DFT results

Calculations on Ga on Sn's site in Ta2RuPtSn2 (I-42d) (in the growth that favours it most) with r2SCAN with HSE06 band edges yield an E$_{form}$ at the VBM (q = 0) of 1.38 eV and an E$_{form}$ at the VBM (q = -1) of 1.39 eV.
With r²SCAN, we obtain for FeGa$_2$Se$_4$ (No. 111) an rms atomic displacement of iron per Cartesian direction at 0 K of 0.048 Å, an rms atomic displacement of gallium per Cartesian direction at 0 K of 0.044 Å and an rms atomic displacement of selenium per Cartesian direction at 0 K of 0.044 Å.
With HSE06 + spin-orbit coupling, we obtain for positive charge carriers (holes) in Sn$_3$As$_2$S$_6$ (No. 147) a peak relaxation-time-normalized power factor at room temperature of 2.0 ×10¹⁰ W/(m K² s), a peak relaxation-time-normalized power factor at 600 K of 5.5 ×10¹⁰ W/(m K² s) and a peak relaxation-time-normalized power factor at 900 K of 10 ×10¹⁰ W/(m K² s).
With HSE06, we obtain for CsKCd$_2$SPo$_2$ (No. 8) a mean bond length at the Cs site for 2-fold coordination of 3.486 Å and a mean bond length at the K site for 2-fold coordination of 3.129 Å.
Calculations on TlSrF5 (C2/c) (at 300 K) with r²SCAN yield a phonon thermal conductivity of 1.5 W m⁻¹ K⁻¹, a lattice thermal conductivity κ$_l$ in the absence of isotopic disorder of 1.5 W m⁻¹ K⁻¹, a polycrystalline lattice thermal conductivity (100 nm grain size) of 1.4 W m⁻¹ K⁻¹, a lattice thermal diffusivity of 0.54 mm²/s, a heat capacity at constant volume (C$_v$) of 2.75 MJ/(m³ K) and a heat-capacity-weighted mean anharmonic linewidth relative to frequency (%) of 6.7.
With r²SCAN, we obtain for As$_2$Te$_2$O$_9$ (No. 9) (remark: signs depend on the cell's orientation) a SHG coefficient d$_{33}$ of -3.20 pm/V, a SHG coefficient d$_{31}$ of -1.54 pm/V, a SHG coefficient d$_{12}$ of 1.34 pm/V, a SHG coefficient d$_{13}$ of 1.32 pm/V, a SHG coefficient d$_{32}$ of -1.21 pm/V and a SHG coefficient d$_{11}$ of 0.92 pm/V.
Calculations on Pt$_3$Al$_5$ (No. 12) with WC (remark: doubtful: it includes the strain energy of another functional's geometry) yield a formation enthalpy of -0.66 eV/atom.
With r²SCAN, we obtain for HfZrCTe (P-3m1) an ω$_p$ of 3.36 eV, an rms electron group velocity at E$_F$ of 6.40 ×10⁵ m/s, a ρ$_0$ × λ of 28.7 ×10⁻¹⁶ Ω m², a min. plasma freq. of 2.95 eV, a Drude plasma energy (maximum over directions) of 3.55 eV and a resistivity × MFP along the best axis of 25.1 ×10⁻¹⁶ Ω m².
Calculations on Hf$_2$Nb$_3$Ga$_4$ (No. 14) with r²SCAN yield a bulk resistivity times mean free path along the axis where the product is largest of 29.0 ×10⁻¹⁶ Ω m².
Experiment gives LiAlO2 (P41212) a volume of 10.43 Å³/atom (345 K, diffraction). With r²SCAN, we obtain for LiAlO2 (P41212) a volume of 10.4 Å3/atom.
With r2SCAN+rVV10, we obtain for MgGa$_2$Te$_2$Se$_2$ (No. 1) (for T = 300 K) a κ$_{ph}$ ∥ a of 4.3 W m⁻¹ K⁻¹, a b-axis lattice thermal conductivity of 4.6 W m⁻¹ K⁻¹ and a lattice part of the thermal conductivity along c of 6.3 W m⁻¹ K⁻¹.
With r²SCAN, we obtain for TiPd$_5$Pt$_6$ (No. 71) a N(E$_F$) of 1.18 per eV per atom.
With PBEsol, we obtain for ordered LiAgSe$_{0.5}$S$_{0.5}$ (No. 6) a volume of 18.3 Å3/atom.
Calculations on the neutral point defect S$_{\mathrm{Pd}}$ in PdSnS (No. 29) (24 atoms per supercell, pure elements as reference) with PBEsol yield a defect formation energy of 1.29 eV.
Calculations on Ag$_2$NiO$_2$ (No. 12) with PBEsol+DMFT at 600 K yield a magnetic-ion contribution to the states at the poorer edge of the DMFT gap (0 if there is no gap or a wide band sets it) of 0.00 %.
With r2SCAN+rVV10, we obtain for BaSnS$_2$ (No. 14) a shortest Sn–S bond length of 2.52 Å and a shortest Ba–S bond length of 3.14 Å.
With HSE06+D3, we obtain for NiO$_2$ (No. 186) (biaxially strained by +0.75% in the (0001) plane) a volume of 10.1 Å3/atom.
Calculations on CrP$_4$O$_{12}$ (No. 2) with r2SCAN+U yield an average second-order on-site IFC of Cr atoms of 422 N/m, an average second-order on-site IFC of P atoms of 949 N/m and an average second-order on-site IFC of O atoms of 380 N/m.
Calculations on the (010) surface plane of CaBiO(PO$_4$) (No. 2) (outermost layer O, subsurface P, from the bulk band edges) with HSE06 yield an E$_{vac}$ − E$_{CBM}$ of 3.45 eV.
Calculations on ordered Cs$_{1.5}$Rb$_{0.5}$Po (No. 115) with r2SCAN+rVV10 yield a hole eff. mass (ab plane) of 4.0 m_0 and an effective mass of holes in the c direction of 2.2 m_0.
With r²SCAN, we obtain for Cs2LiF3 (C2/m) a shortest Li–F bond length of 1.86 Å and a shortest Cs–F bond length of 2.93 Å.
Calculations on mobile electrons in CaGeO$_3$ (No. 15) with r2SCAN + spin-orbit coupling yield a peak relaxation-time-normalized power factor at room temperature of 2.7 ×10¹⁰ W/(m K² s), a peak relaxation-time-normalized power factor at 600 K of 7.5 ×10¹⁰ W/(m K² s) and a peak relaxation-time-normalized power factor at 900 K of 13 ×10¹⁰ W/(m K² s).
With r2SCAN with HSE06 band edges, we obtain for the point defect P$_{\mathrm{O}}$ in t-ZrO$_2$ (defect formation energy minimized over growth conditions) (remark: further charges may be stable) an E$_{form}$ at the VBM (q = +3) of -5.43 eV, an E$_{form}$ at the VBM (q = +2) of -1.74 eV, an E$_{form}$ at the VBM (q = +1) of 1.02 eV, an E$_{form}$ at the VBM (q = 0) of 5.33 eV and an E$_{form}$ at the VBM (q = -1) of 8.33 eV.
With r²SCAN, we obtain for AgSbTeO$_6$ (No. 163) (for T = 300 K) a κ$_{ph}$ ∥ a of 5.6 W m⁻¹ K⁻¹, a b-axis lattice thermal conductivity of 5.6 W m⁻¹ K⁻¹ and a lattice part of the thermal conductivity along c of 1.1 W m⁻¹ K⁻¹.